Simulation summary

When rock-salt NdTe is calculated with r²SCAN+rVV10, the D_calc is 7.09 g/cm³, the energy above the convex hull of competing phases is -66 meV per atom and the electronic DOS g(EF) is 0.56 per eV per atom. Experimentally, NdTe (Fm-3m) has a density of 7.4 g/cm³ (cubic, theoretical density). When half-Heusler TiFeSb is calculated with r2SCAN meta-GGA, the current spin polarization (I_maj − I_min)/(I_maj + I_min) is -92 %, the lowest plasma frequency ωp along any direction is 3.17 eV, the highest Drude plasma frequency along any direction is 3.17 eV, the ρλ is 20.8 10⁻¹⁶ Ω m², the ρ0λ along the optimal transport axis is 20.8 10⁻¹⁶ Ω m² and the highest ρλ among the transport axes is 20.8 10⁻¹⁶ Ω m². We ran G0W0@r²SCAN (with r²SCAN's spin-orbit coupling added) on orthorhombic PtSnS [Pca2₁] and found that its calculated G0W0+SOC direct band gap is 1.22 eV and its calculated direct QP gap minus fundamental QP gap (G_0W_0, SOC included) is 0.18 eV. We ran PBE0 on Li3NbO4 [Pmn21] and found that its calculated smallest direct gap is 8.06 eV and its D_calc is 3.29 g/cm³. When tetragonal ordered CaTe₀.₅Se₀.₅ [P4/mmm] is calculated with DFT (PBEsol), the arithmetic mean of the Voigt and Reuss shear moduli is 29.25 GPa, the VRH Young's modulus is 72.22 GPa, the max. Γ phonon freq. (computed cell) is 214.4 1/cm, the alloy formation enthalpy from the Fm3̄m parent compounds CaSe and CaTe is 45.38 meV per atom, the polycrystalline Poisson's ratio ν (Hill average) is 0.234 and the longitudinal wave velocity of the polycrystalline aggregate is 4.481 km/s. When monoclinic Na₂AgTaO₄ [P2/c] is calculated with r2SCAN meta-GGA, the average volume per atom is 12.7 Å^3/atom. We ran HSE06 hybrid DFT on trigonal ZnBe₂N₂ [P3̄m1] and found that its E_f is -0.64 eV atom⁻¹. When Zr2Cu5 [R-3m] is calculated with r2SCAN meta-GGA, the D_calc is 7.90 g/cm³, the cohesive energy (E_coh) is 4.50 eV atom⁻¹ and the electronic DOS g(EF) is 1.063 per eV per atom. When CaTe [P63/mmc] (no spin) is calculated with DFT (PBE), the E_f is -1.52 eV atom⁻¹. In the lab, CaTe (Fm-3m) shows a formation enthalpy of -272.1 kJ/mol. When tetragonal AlBAs₂ [P4̄m2] is calculated with GW (G0W0@PBE), the calculated bandgap energy is 1.24 eV. We ran r2SCAN meta-GGA on Zn₂SiO₄-II and found that its D_calc is 4.67 g/cm³, its energy above the convex hull of competing phases is 15 meV per atom and its cohesive energy (E_coh) is 4.96 eV atom⁻¹. Measurements on Zn2SiO4 (willemite, R-3) find a density of 4 g/cm³ (specific gravity of mineral). We ran MACE-MPA-0 (machine-learned potential) on CoSb3 [Im-3] (+0.5% uniaxial strain along [111]) and found that its E_strained − E_unstrained is 0.230 meV per atom and its σ_uniaxial (tensile > 0) is 0.618 GPa. We ran r²SCAN, Reuss's bound at 300 K on sapphire (Al₂O₃) and found that its bulk modulus (Reuss bound) at room temperature calculated with r²SCAN is 246.8 GPa. Experimentally, Al2O3 (R-3c) has a bulk modulus of 253 GPa (corundum, adiabatic). We ran r²SCAN with independent particles and HSE06's gap, where absorption reaches 1 per μm on monoclinic Cs₂InGaH₄ [P2₁/m] (gap: HSE06, wavelength: 589, thickness: 500) (remark: by direct transitions alone, 0.05 eV above the indirect gap) and found that its absorption onset (α = 1 μm⁻¹) is 1.10 eV. When orthorhombic W₄NiB₄H [Immm] is calculated with r2SCAN meta-GGA, the magnetic moment per atom is 0.00 μ_B/atom. When tetragonal CsGaPb₂ [P4/mmm] is calculated with r²SCAN+rVV10, the magnetic moment per atom is 0.00 μ_B/atom. We ran r²SCAN+D4 on hexagonal CuSeCN [P6₃mc] and found that its E_f is 0.27 eV atom⁻¹. When trigonal CrPaTcO₆ [P312] (transition: Néel) is calculated with r²SCAN linear response, Monte Carlo, the Néel temperature from linear-response theory is 126 K. We ran r²SCAN+U fit to orders, Monte Carlo on monoclinic CoFeF₆ [P2₁/c] and found that its T_N from exchange constants fitted to spin-configuration energies is 389 K. When cubic OsGa [Pm3̄m] is calculated with DFT (PBE), the D_calc is 15.26 g/cm³, the cohesive energy (E_coh) is 5.39 eV atom⁻¹ and the electronic DOS g(EF) is 0.77 per eV per atom. We ran DFT-LDA on half-Heusler LiCdN [F-43m] and found that its longitudinal wave velocity of the polycrystalline aggregate is 4.982 km/s, its polycrystalline shear wave velocity is 2.297 km/s and its elastic-constant Debye temperature TD is 336.1 K. We ran HSE06 hybrid DFT on orthorhombic RbAuSe [Pmma] and found that its calculated smallest direct gap is 2.04 eV. We ran DFT (PBE) on Co3Pd [Imm2] (remark: doubtful: it includes the strain energy of another functional's geometry) and found that its E_f is 0.10 eV atom⁻¹. We ran RPBE on a (110)-oriented Heusler Co₂FeSi surface and found that its energy of hydrogen adsorption with the revised Perdew–Burke–Ernzerhof (RPBE) functional is -0.57 eV, its RPBE-calculated adsorption energy E_ads for CH₃ is 0.69 eV and its ΔE_H* − ΔE_CH₃* from RPBE is -1.26 eV. When CsMnCl3 [P63/mmc] is calculated with r²SCAN+U, the E_AFM − EFM at the same geometry is -24.5 meV per magnetic atom, the change in E_AFM − EFM per 1% volume expansion is 0.83 meV per magnetic atom, the volume change on going from antiparallel to parallel spin order is 0.57 %, the FM/AFM ratio of local magnetic moment magnitudes is 1.00, the unsigned change in the stabilisation energy of parallel over antiparallel spins under +1% volumetric strain is 0.83 meV per magnetic atom and the magnitude of the volume change needed to make the two magnetic orders degenerate is 29.4 %. When zinc-blende Si₀.₅Ge₀.₅ [F4̄3m] (-1.6% biaxial strain in the (001) plane) is calculated with DFT (PBEsol), the softest optical mode frequency at q = 0 (negative if unstable) is 416.5 1/cm. We ran DFT (PBE) on wurtzite ZnO (+2% biaxial strain in the (0001) plane, other dimensions held) and found that its calculated bandgap energy is 0.67 eV. In experiments on unstrained ZnO (P63mc), the band gap is 3.37 eV (powder, 10 K, photoluminescence). When CrC2O4 [C2/m] is calculated with r²SCAN+U, the maximum local magnetic moment is 3.08 μB, the μ_0M_s is 0.00 T and the lowest energy among non-FM spin configurations, referenced to FM is -3 meV per magnetic atom. When MgIn2SnP4 [P-42m] is calculated with HSE06 hybrid DFT, the calculated bandgap energy is 1.43 eV. We ran HSE06 hybrid DFT on monoclinic PbBeF₆ [P2₁/c] and found that its calculated smallest direct gap is 5.14 eV. When rock-salt HfC [Fm3̄m] (at 12 GPa) is calculated with PET-OMAD-S (machine-learned potential), the average volume per atom is 11.7 Å^3/atom. We ran r2SCAN meta-GGA on monoclinic Hg₂GeSe₂S₂ [C2] and found that its effective mass of electrons is 0.15 m_e.